Calculated properties

Sc4Ti4SiGe3 (I4mm)
functional: PET-OMAD-S (machine-learned potential)
energy of formation: -0.77 eV/atom

cobalt germanide CoGe2 (I4/mmm)
functional: DFT-LDA
remark: doubtful: it includes the strain energy of another functional's geometry
energy of formation: 0.13 eV/atom

magnesium gallium sulfide Mg3Ga2S6 (R3)
functional: r2SCAN meta-GGA
energy of formation: -1.25 eV/atom

alpha-BaSn(PO4)2
functional: r2SCAN meta-GGA
energy of formation: -2.59 eV/atom

MgCr3VS8 (R3m)
functional: r2SCAN meta-GGA
energy of formation: -1.07 eV/atom

MgZr3NiIr2Al2 (Amm2)
functional: r2SCAN meta-GGA
energy of formation: -0.77 eV/atom

ScRhCu2 intermetallic (P4/mmm)
functional: r2SCAN meta-GGA
energy of formation: -0.48 eV/atom

cubic NiS2
functional: rVV10
energy of formation: -0.30 eV/atom
experimental value: formation enthalpy -124.9 kJ/mol (298 K)

La2ZnGa3Al4 intermetallic (P-4m2)
functional: r²SCAN+SOC
energy of formation: -0.52 eV/atom

Lu5N3O3 (Pmm2)
functional: LAK
remark: doubtful: it includes the strain energy of another functional's geometry
energy of formation: -2.46 eV/atom

lutetium germanide Lu3Ge4 (Cmcm)
functional: r2SCAN meta-GGA
energy of formation: -0.76 eV/atom

strontium copper gold phosphide Sr2CuAuP2 (P-6m2)
functional: r2SCAN meta-GGA
energy of formation: -0.98 eV/atom

zinc silicide Zn3Si (Cmmm)
functional: BEEF-vdW
energy of formation: 0.19 eV/atom

La2WO5 (P4/m)
functional: r2SCAN meta-GGA
energy of formation: -3.21 eV/atom

Zn2OSe (I-42d)
functional: r²SCAN+rVV10
energy of formation: -1.15 eV/atom

Hf2Ga3C4 (P63/mmc)
functional: DFT-LDA
energy of formation: -0.16 eV/atom

NbFeRuAl (F-43m)
functional: r2SCAN meta-GGA
energy of formation: -0.46 eV/atom

Sr3CaSO3 (Pm-3m)
functional: HSE06 hybrid DFT
energy of formation: -2.39 eV/atom

C15H15N3O5S (P-1)
functional: r²SCAN+rVV10
energy of formation: -0.31 eV/atom

ScAgSn intermetallic (P63mc)
functional: r2SCAN meta-GGA
energy of formation: -0.51 eV/atom

Sc4Ir2CoNi intermetallic (R-3m), 1 + 1 superlattice
functional: DFT (PBEsol)
energy of formation: -0.74 eV/atom

magnesium cadmium zinc telluride Mg2CdZn3Te6 (P3m1)
functional: optB86b-vdW
energy of formation: -0.54 eV/atom

V4Ru5Cu (P4/mmm)
functional: r2SCAN meta-GGA
energy of formation: -0.27 eV/atom

Sc2B3N5 (P21), no spin
functional: r2SCAN meta-GGA
energy of formation: -1.56 eV/atom

HfNi6Si4 (R-3m)
functional: DFT (PBEsol)
energy of formation: -0.64 eV/atom

sodium mercury sulfide Na2HgS2 (I4/mmm)
functional: HSE06 hybrid DFT
energy of formation: -0.84 eV/atom

weberite-type La3TaO7 (Cmcm)
functional: B3LYP
energy of formation: -3.69 eV/atom

Zr2Ir2SnAl intermetallic (P-6m2)
functional: r2SCAN meta-GGA
energy of formation: -0.77 eV/atom

barium platinum oxide BaPt2O5 (P-3m1)
functional: r2SCAN meta-GGA
energy of formation: -1.26 eV/atom

calcium cadmium oxide Ca4CdO5 (R-3m)
functional: HSE06 hybrid DFT
energy of formation: -2.61 eV/atom

Rb2TeI6 (Fm-3m)
functional: DFT-LDA
energy of formation: -0.76 eV/atom

Hf2ZrSe4Te2 (P-3m1)
functional: DFT-LDA
remark: doubtful: it includes the strain energy of another functional's geometry
energy of formation: -1.15 eV/atom